## BaSnN2 (space group I-42d)
HSE06 results
calculated VBM–CBM gap: 2.51 eV

## CaBe2Sb2 (space group P-3m1)
GW (G₀W₀@r2SCAN) results
calculated VBM–CBM gap: 1.10 eV

## PbBiO2F (space group P21/m)
an optimally tuned hybrid with spin-orbit coupling results
calculated VBM–CBM gap: 3.40 eV

## LaNiSn (space group Pnma)
r2SCAN results
calculated VBM–CBM gap: 0.00 eV
experiment: band gap 0 eV (a metal, no gap)

## ZrO2, (010)-oriented slab, film thickness ~10 Å
HSE06@PBE results
calculated VBM–CBM gap: 5.02 eV

## Li2MgSnTe4 (space group P2/m)
HSE06 results
calculated VBM–CBM gap: 0.00 eV

## Na4UO5 (space group I4/m)
HSE06 results
calculated VBM–CBM gap: 4.10 eV

## Li3CrO4 (space group Pmn21)
r2SCAN results
calculated VBM–CBM gap: 0.18 eV

## AgZnPO4 (space group P21/c)
HSE06 results
calculated VBM–CBM gap: 3.59 eV

## Cd3SCl4 (space group R3m)
HSE06 results
calculated VBM–CBM gap: 2.97 eV

## BaCoO2 (space group C2/c)
r2SCAN results
calculated VBM–CBM gap: 0.68 eV

## c-BN, uniaxially strained by +1.2% along [001]
HSE06@PBE results
calculated VBM–CBM gap: 5.74 eV
experiment: unstrained BN (cubic, F-43m): band gap 6.1 eV

## ScZrTe2 (space group P-3m1)
r2SCAN+rVV10 results
calculated VBM–CBM gap: 0.00 eV

## Be4Te3Se (space group P-43m)
GW (G₀W₀@PBE) results
calculated VBM–CBM gap: 2.72 eV

## U2RhC2 (space group I4/mmm)
r2SCAN results
calculated VBM–CBM gap: 0.00 eV
experiment: band gap 0 eV (a metal, no gap)

## LiAgF4 (space group P21/c)
HSE06@PBE results
calculated VBM–CBM gap: 3.75 eV

## CaC2-I
HSE06@PBE results
calculated VBM–CBM gap: 2.64 eV

## Yb3Lu4O9 (space group C2/m)
HSE06 results
calculated VBM–CBM gap: 1.16 eV

## Lu2NiIn (space group Cmcm)
r2SCAN results
calculated VBM–CBM gap: 0.00 eV

## LiSrN (space group Pnma)
HSE06 results
calculated VBM–CBM gap: 1.65 eV

## Hg3BrF5 (space group Cm)
HSE06 results
calculated VBM–CBM gap: 1.13 eV

## AlAsO4 (space group Cmmm)
GW (G₀W₀@r2SCAN) results
calculated VBM–CBM gap: 4.51 eV

## Li2SnBr6 (space group R-3)
HSE06 results
calculated VBM–CBM gap: 3.17 eV

## WMoSe2Te2 (space group P-6m2), +2.4% biaxial strain in (0001), no Poisson relaxation
PBEsol0 results
calculated VBM–CBM gap: 1.56 eV

## PbMgSe2 (space group R-3m), constrained to the PbCdSe2 lattice
HSE06@PBE results
calculated VBM–CBM gap: 1.33 eV

## 3R-LaCuO2
DD-r2SCANH with spin-orbit coupling results
calculated VBM–CBM gap: 4.48 eV

## Cs2Ag2TiTe4 (space group P42/mcm), spin-unpolarized
PBE results
calculated VBM–CBM gap: 1.01 eV

## BaTeI (space group C2/m)
HSE06 results
calculated VBM–CBM gap: 1.08 eV

## Na5Tl2Cl7 (space group Cmmm)
r2SCAN results
calculated VBM–CBM gap: 2.79 eV

## Ge2SiC (space group P-4m2), uniaxially strained by -2% along [001]
r2SCAN results
calculated VBM–CBM gap: 0.00 eV

## YP (space group Fm-3m)
HSEsol results
calculated VBM–CBM gap: 0.00 eV
experiment: band gap 1.0 eV

## HfAuGa (space group F-43m)
HSE06 results
calculated VBM–CBM gap: 0.81 eV